## Y6WO12 (R-3)
HSE06 results
average volume per atom: 13.4 Å³/atom
observed: volume 13.48 Å³/atom (diffraction)